{"formula": "Ag2SnS2Te", "sg": "Cmc2_1", "xc": "HSE", "volume [Å³ per atom]": 27.6}
{"formula": "PbHfO3", "sg": "R-3", "xc": "r²SCAN", "volume [Å³ per atom]": 17.1, "experiment": "PbHfO3 (Pbam): volume = 13.97 Å³/atom (diffraction)"}
{"formula": "Cd6S2TeSe3", "sg": "Cm", "xc": "PET-MAD-S 1.6 (machine-learned potential)", "volume [Å³ per atom]": 28.6}
{"formula": "tetragonal Mn2B", "sg": "I4/mcm", "xc": "GGA-PBEsol", "volume [Å³ per atom]": 8.5, "experiment": "volume = 9.29 Å³/atom (diffraction)"}
{"formula": "MnIn2SnO6", "sg": "R3", "case": "-1.5% biaxial strain in the (10-10) plane", "xc": "r²SCAN", "volume [Å³ per atom]": 12.2}
{"formula": "KSr7Mg16O24", "sg": "Cm", "xc": "PBE0", "volume [Å³ per atom]": 12.3}
{"formula": "CaSn2S4", "sg": "Ama2", "xc": "r²SCAN+rVV10", "volume [Å³ per atom]": 24.3}
{"formula": "weberite-type Y3TaO7", "sg": "C222_1", "xc": "r²SCAN", "volume [Å³ per atom]": 13.3, "experiment": "volume = 13.17 Å³/atom (diffraction)"}
{"formula": "Mn2VSe6", "sg": "C2/m", "xc": "r²SCAN+rVV10", "volume [Å³ per atom]": 21.4}
{"formula": "Hf3PtSe8", "sg": "P-3m1", "case": "-4.5% biaxial strain in the (0001) plane", "xc": "r²SCAN+D3(BJ)", "volume [Å³ per atom]": 22.7}
{"formula": "TlCuThTe3", "sg": "Cmcm", "xc": "r²SCAN+rVV10", "volume [Å³ per atom]": 31.8}
{"formula": "ordered Sr0.5Ca0.5GeSe2", "sg": "P2/m", "xc": "optB88-vdW", "volume [Å³ per atom]": 26.0}
{"formula": "CrSbSe", "sg": "P2_13", "xc": "r²SCAN", "volume [Å³ per atom]": 21.9}
{"formula": "ScGaGe2", "sg": "P4/mmm", "xc": "r²SCAN", "volume [Å³ per atom]": 17.7}
{"formula": "LiFeAu2Al2", "sg": "P-3m1", "xc": "r²SCAN", "volume [Å³ per atom]": 15.0}
{"formula": "Cs2La3Y3Ge5Se7", "sg": "P1", "xc": "r²SCAN", "volume [Å³ per atom]": 31.3}
{"formula": "GaAl6Sb7", "sg": "R3m", "xc": "GGA-PBEsol", "volume [Å³ per atom]": 29.1}
{"formula": "GaNbO4", "sg": "C2/m", "xc": "GGA-PBEsol", "volume [Å³ per atom]": 12.4, "experiment": "GaNbO4 (C2): volume = 12.59 Å³/atom (diffraction)"}
{"formula": "PtCu5", "sg": "C2/m", "xc": "optPBE-vdW", "volume [Å³ per atom]": 12.9}
{"formula": "ordered Sn0.2Ge0.8S0.2Se0.8", "sg": "R3m", "case": "-3% uniaxial strain along [0001]", "xc": "SG4", "remark": "doubtful: it relaxed to a cell whose proportions differ from the given one's by over 8%", "volume [Å³ per atom]": 21.5}
{"formula": "Tl5Pu3O12", "sg": "P-62m", "xc": "r²SCAN+U", "volume [Å³ per atom]": 18.4}
{"formula": "HgO", "sg": "R3m", "xc": "r²SCAN", "volume [Å³ per atom]": 17.6, "experiment": "HgO (Imm2): volume = 16.13 Å³/atom (diffraction)"}
{"formula": "CsTa2(P3O10)(PO4)2", "sg": "P-1", "xc": "r²SCAN", "volume [Å³ per atom]": 15.6}
{"formula": "IrAgCu2", "sg": "P2/m", "xc": "LDA", "volume [Å³ per atom]": 13.1}
{"formula": "HfPbSe3Te", "sg": "P3m1", "case": "+0.8% biaxial strain in the (0001) plane", "xc": "r²SCAN+D3(BJ)", "volume [Å³ per atom]": 28.3}
{"formula": "Fe2V4O13", "sg": "P2_1/c", "xc": "r²SCAN+U", "volume [Å³ per atom]": 14.8, "experiment": "volume = 14.66 Å³/atom (diffraction)"}
{"formula": "CdCN2", "sg": "R-3m", "xc": "r²SCANh", "volume [Å³ per atom]": 13.2, "experiment": "volume = 13.10 Å³/atom (diffraction)"}
{"formula": "EuCuIn4", "sg": "Cmcm", "xc": "r²SCAN", "volume [Å³ per atom]": 23.5, "experiment": "volume = 23.38 Å³/atom (diffraction)"}
{"formula": "Fe3O5", "sg": "C2/c", "xc": "r²SCAN+U", "volume [Å³ per atom]": 10.3}
{"formula": "SnO2", "sg": "Fd-3m", "case": "-3.6% uniaxial strain along [110]", "xc": "HSE", "volume [Å³ per atom]": 14.5, "experiment": "unstrained SnO2 (P42/mnm): volume = 11.91 Å³/atom (diffraction)"}
{"formula": "CaAuF4", "sg": "I4/mcm", "xc": "r²SCAN", "volume [Å³ per atom]": 14.1}
{"formula": "Cu3Ag", "sg": "R-3m", "xc": "r²SCAN", "volume [Å³ per atom]": 13.1}